r2SCAN run on IrZr6As2 in P-62m, no. 189 finished: absorption of a small sphere in water (400 to 700 nm) = 15 μm²/μm³, absorption of a small sphere in water (700 to 1350 nm) = 4.0 μm²/μm³
HSE06 run on AlAu2Zn in P4/mmm, no. 123 finished: density of states within about 0.2 eV of the Fermi level = 0.195 states/eV per atom, mean Fermi velocity = 13.76 10⁵ m/s, shear modulus (Hill average) = 23.22 GPa, Young's modulus (Hill average) = 65.75 GPa, elastic constant C11 = 184.1 GPa, elastic constant C12 = 81.02 GPa
r2SCAN with HSE06 band edges run on Ruddlesden–Popper Ti2Nd2O5S2, H_i center, optimal growth conditions for forming the defect finished: formation energy with Fermi level in mid gap = 0.85 eV
HSE06+D3(BJ) run on PtNb3S8 in P-3m1, no. 164 finished: density of states within about 0.4 eV of the Fermi level = 0.386 states/eV per atom, shear modulus (Hill average) = 32.43 GPa, Young's modulus (Hill average) = 80.81 GPa, elastic constant C11 = 141.6 GPa, elastic constant C12 = 38.29 GPa, elastic constant C13 = 26.84 GPa
r2SCAN run on CdF2 in Pnma, +3% biaxial strain in the (010) plane, other dimensions held finished: mean electron effective mass = 0.37 m_e; vs expt.: unstrained CdF2 (Fm-3m): electron mass 0.4 m_e
r2SCAN run on Ir3RhCs12F28 (021) in Immm, no. 71 finished: surface energy = 0.23 J/m2
r2SCAN run on CdCu2GeTeS3 in Cm, no. 8 finished: highest phonon frequency = 365 cm-1, highest longitudinal phonon frequency at gamma = 365 cm-1, mean phonon frequency = 175 cm-1, Debye temperature of the mean phonon frequency = 336 K, widest phonon gap = 44 cm-1, zero point energy = 32.6 meV/atom
HSE06 run on ordered Cd0.8Hg0.2Se0.4Te0.6 in R3m, no. 160, ε_[11-20] = +1.2%, uniaxial finished: volume = 32.9 Å³/atom
r2SCAN+rVV10 run on AuHg2KBr8 in P-1, no. 2 finished: electrons per atom (filled shells, Br 4p) = 5.4, band centre from the valence band top (filled shells, Br 4p) = -1.55 eV
HSE06 run on ordered Cd0.5Zn0.5Se in I-42d, no. 122, Al_Zn center finished: transition level above valence band (+1/0) = 1.88 eV, transition level below conduction band (+1/0) = 0.02 eV
r2SCAN run on AlCu2MgLa in I-4m2, no. 119 finished: states at the Fermi level = 0.88 per eV per atom
r2SCAN+rVV10 run on ordered CaI0.5Cl1.5 in C2/m, no. 12 finished: mean electron effective mass = 1.10 m_e
r2SCAN run on ordered BaPd2Sb0.5As1.5 in P-4m2, no. 115 finished: colour CIELAB (L*) = 71, colour CIELAB (a*) = 11, colour CIELAB (b*) = 26, colour CIELAB (C*) = 28
r2SCAN run on CaAs2O6 in P-31m, no. 162, at T = 600 K finished: median speed (heat carriers along the worst direction) = 2.2 km/s, median lifetime (heat carriers along the worst direction) = 5.7 ps
r2SCAN run on ordered Ge1.5Si1.5C in Pmm2, no. 25, under an applied pressure of 4.5 GPa finished: lattice constant a = 3.481 Å, lattice constant b = 3.520 Å, lattice constant c = 9.994 Å, density = 4.424 g/cm³, mean distance to the nearest neighbour = 2.111 Å, shortest distance from Si to its first shell of neighbours = 1.996 Å
r2SCAN+rVV10 run on La4SbAsTe2 in P2/m, no. 10 finished: reflectance (450 nm) = 30 %, reflectance (550 nm) = 29 %, reflectance (633 nm) = 26 %, reflectance (650 nm) = 25 %
PBEsol run on chalcopyrite BeGeN2 finished: theoretical smallest direct gap = 3.167 eV; vs expt.: BeGeN2 (Pmc21): band gap 4.9 eV (powder, diffuse reflectance)
r2SCAN+U run on Ba2CmWO6 in C2/m, no. 12 finished: distance to the next valence band of its spin = 1.41 eV
HSE06 run on GaMnCu2Te4 in I-42m, no. 121 finished: theoretical gap of one spin = 1.65 eV
r2SCAN with HSE06 band edges run on Cs2UO2(P2O7) in Pmmn, interstitial Cs (remark: further charges may be stable) finished: zero phonon line (hole capture at charge 0) = 3.01 eV, relaxation energy (hole capture at charge 0) = 0.87 eV, mean phonon energy (hole capture at charge 0) = 86 meV, classical barrier to nonradiative capture (hole capture at charge 0) = 1.32 eV, emission peak if radiative (hole capture at charge 0) = 2.15 eV, emission width at 300 K (hole capture at charge 0) = 0.67 eV
r2SCAN+U and HSE06 run on RuCoSrO6 in P312, no. 149 finished: largest shear thickness coupling k2 = 1.9 %, largest clamped film e31f = 0.54 C/m², largest harvesting figure = 2.1 GPa
r2SCAN run on Cu3Pt2Y in Imm2, no. 44 finished: bulk modulus = 143 GPa
r2SCAN run on PtFe3P4 in Pm, no. 6 (remark: metallic, and in good metals electrons carry most of the heat) finished: bulk over shear modulus = 1.81, longitudinal sound speed = 6.47 km/s, transverse sound speed = 3.64 km/s, mean sound speed = 4.05 km/s, Debye temperature = 525 K, minimum lattice thermal conductivity = 1.4 W/(m K)
r2SCAN+rVV10 run on cubic Pt(110)/cubic CdTe(110) stack (remark: this method failed a lab check: work of separation) finished: work of separation = 2.03 J/m²
PET-OMAD-S (machine-learned potential) run on In3GaTe4 in Pmmm, -1.6% uniaxial strain along [010] finished: energy relative to the unstrained cell = 1.449 meV/atom, uniaxial stress, positive in tension = -1.075 GPa
PBE0 run on LuYO3 in Pnma, no. 62, (100) biaxial strain, ε = +3% finished: theoretical smallest direct gap = 6.360 eV
r2SCAN run on BiSnRh2 in Pmc2_1, no. 26 finished: unscreened plasma energy of free electrons = 3.43 eV, least unscreened plasma energy over polarisations = 2.50 eV, lowest plasmon = 15.87 eV, sunlight absorbed by an opaque piece = 45 %, daylight through a 10 nm film = 24 %, width of hyperbolic range = 0.00 eV
r2SCAN+rVV10 run on Bi16RhGe16Te47 in P1 finished: formation energy = -0.17 eV/atom
GFN1-xTB (tight binding) run on Ge2Si in Pmm2, no. 25 finished: theoretical gap between filled and empty levels = 0.123 eV
HSE06 run on amorphous hafnium-silicon-oxygen (16.7 at.% Hf, 16.7 at.% Si and 66.7 at.% O), Ge_Hf center (remark: this method missed its lab check; a learned potential made the glass; only 2 of 6 sites gave a value) finished: standard deviation over sites of the vertical level above valence band (charge +1 to 0) = 0.09 eV
r2SCAN run on RhBO3 in R-3c, no. 167, at T = 600 K finished: frequency below which heat is carried (50%) = 120 cm-1, frequency below which heat is carried (90%) = 219 cm-1
r2SCAN run on Ga8Al in P-1 finished: states at the Fermi level = 0.34 per eV per atom